Simulation summary

1. orthorhombic CsUAgSe₃ (space group Cmcm, No. 63): DFT (PBEsol) length of lattice vector a 4.169 Å, b-axis length 15.69 Å, c-axis lattice parameter 10.67 Å, mass density 6.812 g/cm^3, mean nearest-neighbour distance 2.787 Å, shortest interatomic contact 2.568 Å; vs experiment: a = 4.219 Å (single crystal, 153 K, single-crystal X-ray diffraction, on the paper's own axes)
2. Si(100) [Fd3̄m]/Li₃NbO₄(100) [I4̄3m] interface: r2SCAN+rVV10 ideal work of separation (W_sep) 0.83 J/m2, d_min (film–substrate) 1.73 Å, interfacial dipole 2.03 eV
3. monoclinic In₂Ga₂Sn (space group C2/m, No. 12): r2SCAN meta-GGA volume 24.2 Å^3/atom
4. tetragonal Ni₄Zn₃Ge (space group I4/mmm, No. 139): r2SCAN meta-GGA shear modulus 44.4 GPa, Young's modulus E 123 GPa, Poisson ratio (ν) 0.38, mass density 8.93 g/cm^3, K 171 GPa, AU 11
5. orthorhombic CsRb₂AlBi₂ (space group Ibam, No. 72): r2SCAN+rVV10 conduction-band effective mass 0.13 m0
6. orthorhombic CuPdRh₂O₆ (space group Cmmm, No. 65): HSE06 hybrid DFT theoretical band gap in one spin channel 2.35 eV
7. GaN (gallium nitride), Li-Be pair (Li_Ga–Be_Ga): r2SCAN meta-GGA (remark: the host may rearrange around Be_Ga–Li_Ga(0)) (0/-2) charge transition level above the VBM 0.39 eV
8. monoclinic Ca₂V₂O₇ (calcium pyrovanadate) (space group C2/m, No. 12): r2SCAN meta-GGA (remark: without LO-TO splitting) highest-frequency Γ mode without LO–TO splitting 935 cm^-1
9. tetragonal LiPaAsO (space group P4/nmm, No. 129): r2SCAN meta-GGA interband part of Im ε(ω) at a photon energy of 0.5 eV 29, interband part of Im ε(ω) at a photon energy of 0.75 eV 12, interband part of Im ε(ω) at a photon energy of 1 eV 6.2, interband part of Im ε(ω) at a photon energy of 1.25 eV 5.7, interband part of Im ε(ω) at a photon energy of 1.5 eV 5.8, interband part of Im ε(ω) at a photon energy of 2 eV 4.9
10. trigonal KRhSe₂ (space group P3̄m1, No. 164), (101̄0) surface plane, d_slab = 6.6 Å: GW (G0W0@PBEsol) theoretical minimum direct energy gap 1.141 eV
11. NaHTe (space group C2): DFT (PBEsol) lowest optical phonon frequency at Γ (imaginary shown as negative) 33.46 cm^-1, average electronic part of the relative permittivity 3.341, direction-averaged n(0) 1.828
12. tetragonal Mg₂B₂₄C (space group P4̄n2, No. 118): HSE06 hybrid DFT theoretical minimum vertical gap between the valence and conduction bands 3.39 eV, theoretical band gap in the presence of spin-orbit coupling 3.39 eV